Simulation summary

With DFT (LDA), we obtain for 2H-tin disulfide a frequency of the lowest Γ-point optical mode (negative values denote imaginary frequencies) of 204.6 cm-1.
With r²SCAN+rVV10, we obtain for tetragonal Ni2B (dinickel boride) in I4/mcm a DOS within ~0.2 eV of EF of 0.575 states/eV per atom, a direction-averaged Drude plasma frequency of 5.048 eV, an ωp (basal plane) of 4.657 eV, an ωp ∥ c of 5.750 eV, an orientation-averaged ρλ product of 7.830 10⁻¹⁶ Ω m² and a basal-plane ρλ of 9.399 10⁻¹⁶ Ω m².
Calculations on hexagonal Ba5Al4SnO13 in P6_3/mmc with DFT-r2SCAN yield a crystallographic density Dx of 5.75 g cm⁻³, a formation energy with respect to competing phases of 63 meV/atom and an E_coh of 5.82 eV atom⁻¹.
Calculations on Ba2BeN2 in I4/mmm with DFT-PBEsol (remark: without LO-TO splitting) yield a highest phonon wavenumber at q = 0 (without LO–TO splitting) of 1181 cm-1.
Calculations on tetragonal SrCrHO2 in P4/mmm with DFT-HSE06 yield a calculated minimum direct band gap of 2.69 eV.
With DFT-PBEsol, we obtain for TiTaRu2 in P-6m2 a frequency of the lowest Γ-point optical mode (negative values denote imaginary frequencies) of -47.00 cm-1.
Calculations on tetragonal rutile tin dioxide (+1.2% shear strain between [001] and [100]) with MACE-MPA-0 (machine-learned potential) yield a frequency of the lowest Γ-point optical mode (negative values denote imaginary frequencies) of 112.3 cm-1.
With SCAN, we obtain for tetragonal K2PdBr4 (potassium tetrabromopalladate(II)) in P4/mmm (+1% uniaxial strain along [001]) a calculated minimum direct energy gap of 1.529 eV. As measured, unstrained K2PdBr4 (P4/mmm) has an optical gap of 1.82 eV (single crystal, 8 K, optical absorption).
With r²SCAN+rVV10, we obtain for cubic TlLaTe2 in Fm-3m a crystallographic density Dx of 7.92 g cm⁻³, a formation energy with respect to competing phases of 130 meV/atom and an E_coh of 4.09 eV atom⁻¹.
With AM05, we obtain for tetragonal VSi5C6 in P-4m2 (remark: doubtful: it includes the strain energy of another functional's geometry) a formation energy from the elements of -0.10 eV atom⁻¹.
With r²SCAN+rVV10, we obtain for rhombohedral NaInS2 in R-3m a crystallographic density Dx of 4.06 g cm⁻³, a formation energy with respect to competing phases of -81 meV/atom and an E_coh of 3.60 eV atom⁻¹.
With DFT-PBE, we obtain for Sc2AlIn5 in I4/mmm a formation energy from the elements of -0.30 eV atom⁻¹.
Calculations on Ba2LuRuO6 in Fm-3m with DFT-PBEsol (remark: not the ground state; doubtful: the smearing may have much effect on the result) yield a magnetic moment of 0.29 μ_B/atom.
With DFT-r2SCAN, we obtain for cesium silver antimony chloride double perovskite in Fm-3m (at 2 GPa) a CBM effective mass of 0.36 m_e.
Calculations on orthorhombic V2O5 (vanadium pentoxide) in Cmcm with DD-r²SCANH yield a DD-r²SCANH direct–fundamental gap difference Eg,dir − Eg of 0.12 eV.
With r²SCAN+rVV10, we obtain for rhombohedral TlBiSe2 (thallium bismuth selenide) in R-3m a crystallographic density Dx of 7.93 g cm⁻³, a formation energy with respect to competing phases of 64 meV/atom and an E_coh of 3.02 eV atom⁻¹.
Calculations on SnSiO4 in I41md with PBE+D3(BJ) yield a calculated bandgap of 2.46 eV.
With crystal optics for second-harmonic generation (r²SCAN's bands, shifted to HSE06's gap), we obtain for triclinic CaZn(SeCN)4 in P1 (wavelength: 1064) a spatial walk-off in the optimum phase-matching direction for SHG of 1064 nm light of 7.5 deg, a birefringence (λ = 1064 nm) of 0.271 and a shortest phase-matched second-harmonic wavelength of 311 nm.
With DFT-r2SCAN, we obtain for Y2Fe5Ni3B2 in P6mm a site magnetic moment (max.) of 2.93 μB, a saturation magnetization of 0.00 T, a magnitude of the spin polarisation of the Fermi-level density of states of 0.0 % and an energy gain of the FM state over the most stable alternative spin configuration of -12 meV per magnetic atom.
With DFT-r2SCAN, we obtain for trigonal Pd2CuGa6 in P-3m1 a compression modulus of 105 GPa.
With MACE-MPA-0 (machine-learned potential), we obtain for tetragonal CaSi2 (calcium disilicide) in I4/mmm (remark: doubtful: the cell is unstable against strain in DFT) a C11 of 51.13 GPa, a C12 of 34.14 GPa, a C13 of -3.39 GPa, a C33 of 145.8 GPa and a C44 of -17.28 GPa.
With DFT-PBE, we obtain for LiMnCrS4 in Imma a site magnetic moment (max.) of 2.93 μB, a saturation magnetization of 0.56 T, a magnitude of the spin polarisation of the Fermi-level density of states of 28 % and an energy gain of the FM state over the most stable alternative spin configuration of 1.6 meV per magnetic atom.
With DFT-HSE06, we obtain for tetragonal K2SnI2F2 in I4/mmm a calculated bandgap of 2.95 eV.
With r²SCAN, of the electrons alone, at long wavelengths, we obtain for monoclinic V4MoO13 in Pm a RI of 2.281 and an optical birefringence of 0.507.